According to r2SCAN, Pr2Zn3Ge6 (space group No. 63) has an average volume per atom of 19.9 Å³ per atom. Measurements on it find a volume of 19.79 Å³/atom (293 K, diffraction).
At the r2SCAN level, Cu3CoCr8Se16 (space group No. 115) shows an average volume per atom of 20.0 Å³ per atom.
At the r²SCAN+rVV10 level, C8H10Cl2N6Zn (space group No. 15) shows a magnitude of CQ(Cl) of 21.7 MHz and a highest ν_NQR(Cl) of 10.9 MHz.
At the AM05 level, rocksalt TaC shows an orientation-averaged shear modulus G of 234 GPa, an isotropic Young's modulus of 574 GPa, an aggregate Poisson's ratio of 0.226, an elastic constant C11 of 793 GPa, an elastic constant C12 of 127 GPa and an elastic constant C13 of 127 GPa. Experimentally, TaC (Fm-3m) has a shear modulus of 220 GPa (B1, 300 K), a Young's modulus of 560 GPa, a Poisson's ratio of 0.24 (298 K), a C11 of 595 GPa (B1, single crystal, ultrasonics) and a C12 of 150 GPa (B1, single crystal, neutron data).
At the PBEsol on HSE06 bands+SOC level, ordered Mg0.5Zn0.5O (space group No. 115) (P = 5 GPa) shows an electron mobility (directional average, 300 K) of 196.4 cm²/Vs, a μe in the basal plane at room temperature of 198.1 cm²/Vs and an electron mobility μe in the c direction at room temperature of 193.1 cm²/Vs.
According to PET-MAD-S 1.6 (machine-learned potential), Ca2Pd6B (space group No. 225) has a bulk modulus K of 112 GPa.
According to MACE-MPA-0 (machine-learned potential), Ag2AlGaO4 (space group No. 166) (superlattice with 1/1 periodicity) has an isotropic shear modulus μ (Hill approximation) of 61.35 GPa, a Hill-averaged Young's modulus of 161.6 GPa, an elastic constant C11 of 240.7 GPa, an elastic constant C12 of 85.87 GPa, an elastic constant C13 of 66.64 GPa and an elastic constant C33 of 438.1 GPa.
At the r2SCAN level, Ba4Ta2O9 (space group P63/m) shows a frequency of the strongest IR mode of 625 cm⁻¹, an intensity of the strongest IR band of 4209 km/mol, a total IR intensity of 12296 km/mol and a maximum polar-mode LO frequency ωLO of 786 cm⁻¹.
At the r²SCAN+U level, Bi12FeO20 (space group No. 23) shows a stiffness coefficient c11 of 115 GPa, a stiffness coefficient c12 of 26.2 GPa, a stiffness coefficient c13 of 30.3 GPa, a stiffness coefficient c22 of 130 GPa, a stiffness coefficient c23 of 28.6 GPa and a stiffness coefficient c33 of 127 GPa.
At the r2SCAN level, BaLaGa3O7 (space group Cmm2) shows a main component Vzz of the EFG tensor at Ba of -12.0 ×10²¹ V/m², a Ba quadrupolar asymmetry parameter ηQ of 0.53, a magnitude of CQ(Ba) of 68.5 MHz, a highest ν_NQR(Ba) of 35.8 MHz, a main component Vzz of the EFG tensor at La of -21.8 ×10²¹ V/m² and a La quadrupolar asymmetry parameter ηQ of 0.33.
According to r2SCAN, Ca2PtGa10 (space group No. 139) has a Ca-3d N(EF) per eV per Ca atom of 0.20, a Pt-5d N(EF) per eV per Pt atom of 0.094, a Ga-4s N(EF) per eV per Ga atom of 0.052 and a Ga-4p N(EF) per eV per Ga atom of 0.23.
At the r2SCAN level, Sc6Co5Ir (space group No. 65) shows a bulk modulus K of 111 GPa.